Formula & Symmetry & Method & Remark & Top optical phonon [cm-1] & lab value \\
\hline
chalcopyrite CuAlSe$_{2}$ & - & DFT-r2SCAN & without LO-TO splitting & 367 & - \\
CaY$_{2}$Pt$_{3}$ & P4/mmm, No. 123 & PET-OMat-S (machine-learned potential) & without LO-TO splitting & 205 & - \\
Pt$_{2}$Cu$_{7}$ & Immm, No. 71 & DFT-PBEsol & without LO-TO splitting & 242 & - \\
T′-Nd2CuO4 & I4/mmm & RPBE & without LO-TO splitting & 477 & highest zone-centre phonon = 511 cm⁻¹ (tetragonal T' structure, single crystal, infrared reflectivity) \\